Computed values

compound	space group	method	result	experiment
double perovskite RuLa2LiO6	-	r²SCAN+rVV10	shear modulus μ 62 GPa; modulus of elasticity 157 GPa	-
Ga2Ir	Cmcm	r²SCAN	shear modulus μ 83.0 GPa; modulus of elasticity 216 GPa; negative ratio of transverse to axial strain 0.30; theoretical density 12 g/cm3; modulus of hydrostatic compression 180 GPa; AU 0.26	-
SrAg2GeS4	Ama2	r²SCAN	shear modulus μ 18 GPa; modulus of elasticity 48 GPa	-
Y2VO8As	I-4m2	r²SCAN	shear modulus μ 56.1 GPa; modulus of elasticity 148 GPa; negative ratio of transverse to axial strain 0.32; theoretical density 4.52 g/cm3; modulus of hydrostatic compression 136 GPa; AU 2.3	-
Ir2Si3	P63/mmc	r²SCAN	shear modulus μ 62 GPa; modulus of elasticity 169 GPa	-
Ca4Mn2Al2O11	Fmmm	r²SCAN+U	shear modulus μ 87.5 GPa; modulus of elasticity 223 GPa; negative ratio of transverse to axial strain 0.28; theoretical density 4.02 g/cm3; modulus of hydrostatic compression 165 GPa; AU 0.12	-
K3Re2OBr10	I422	r²SCAN+rVV10	shear modulus μ 10.5 GPa; modulus of elasticity 26.9 GPa; negative ratio of transverse to axial strain 0.28; theoretical density 4.63 g/cm3; modulus of hydrostatic compression 19.9 GPa; AU 0.04	-
CaCs7Te5F23	P-1	r²SCAN+rVV10	shear modulus μ 6 GPa; modulus of elasticity 17 GPa	-
RuSi15C16	Cm	r²SCAN	shear modulus μ 184 GPa; modulus of elasticity 433 GPa	-
GaPt3Ca3	Cmcm	r²SCAN	shear modulus μ 31 GPa; modulus of elasticity 81 GPa	-
CsCl-type AgMg	-	r²SCAN	shear modulus μ 32.2 GPa; modulus of elasticity 83.9 GPa; negative ratio of transverse to axial strain 0.30; theoretical density 6.09 g/cm3; modulus of hydrostatic compression 70.8 GPa; AU 2.5	density 6.013 g/cm³ (beta', single crystal, 350 K), bulk modulus 66.2 GPa (single crystal, 250 K, adiabatic)
Y4MgV3O12	P-1	r²SCAN+U	shear modulus μ 91.5 GPa; modulus of elasticity 236 GPa; negative ratio of transverse to axial strain 0.29; theoretical density 5.38 g/cm3; modulus of hydrostatic compression 184 GPa; AU 0.11	-
SnIn2Rh2NiLa3	Amm2	r²SCAN	shear modulus μ 31.3 GPa; modulus of elasticity 84.0 GPa; negative ratio of transverse to axial strain 0.34; theoretical density 8.35 g/cm3; modulus of hydrostatic compression 88.8 GPa; AU 0.25	-
GaFe4Hf	F-43m	r²SCAN	shear modulus μ 66.9 GPa; modulus of elasticity 167 GPa; negative ratio of transverse to axial strain 0.25; theoretical density 9.67 g/cm3; modulus of hydrostatic compression 109 GPa; AU 0.71	-
NaMgH3	Pnma	r²SCAN	shear modulus μ 31 GPa; modulus of elasticity 74 GPa	-
Mn5B2P	I4/mcm	r²SCAN	shear modulus μ 136 GPa; modulus of elasticity 327 GPa; negative ratio of transverse to axial strain 0.20; theoretical density 6.84 g/cm3; modulus of hydrostatic compression 182 GPa; AU 0.26	-
RbAc6P5Te2	R-3m	r²SCAN	shear modulus μ 31 GPa; modulus of elasticity 78 GPa	-
NaCsS	P4/nmm	r²SCAN+rVV10	shear modulus μ 12.5 GPa; modulus of elasticity 32.1 GPa; negative ratio of transverse to axial strain 0.28; theoretical density 3.52 g/cm3; modulus of hydrostatic compression 24.8 GPa; AU 0.47	-
BeEuSm2O5	P21/c	r²SCAN	shear modulus μ 80.7 GPa; modulus of elasticity 206 GPa; negative ratio of transverse to axial strain 0.28; theoretical density 8.16 g/cm3; modulus of hydrostatic compression 151 GPa; AU 0.17	-
MoLaN3	C2/c	r²SCAN	shear modulus μ 38 GPa; modulus of elasticity 100 GPa	-
MoW7	Im-3m	r²SCAN	shear modulus μ 154 GPa; modulus of elasticity 397 GPa	-
Ag4Mg7La3	C2/m	r²SCAN	shear modulus μ 13.7 GPa; modulus of elasticity 37.7 GPa; negative ratio of transverse to axial strain 0.37; theoretical density 4.95 g/cm3; modulus of hydrostatic compression 48.5 GPa; AU 1.4	-
ZrSiSb	P4/nmm	r²SCAN	shear modulus μ 88.1 GPa; modulus of elasticity 209 GPa; negative ratio of transverse to axial strain 0.19; theoretical density 6.55 g/cm3; modulus of hydrostatic compression 112 GPa; AU 0.15	-
NbHf6GdO16	P1	r²SCAN	shear modulus μ 69 GPa; modulus of elasticity 182 GPa	-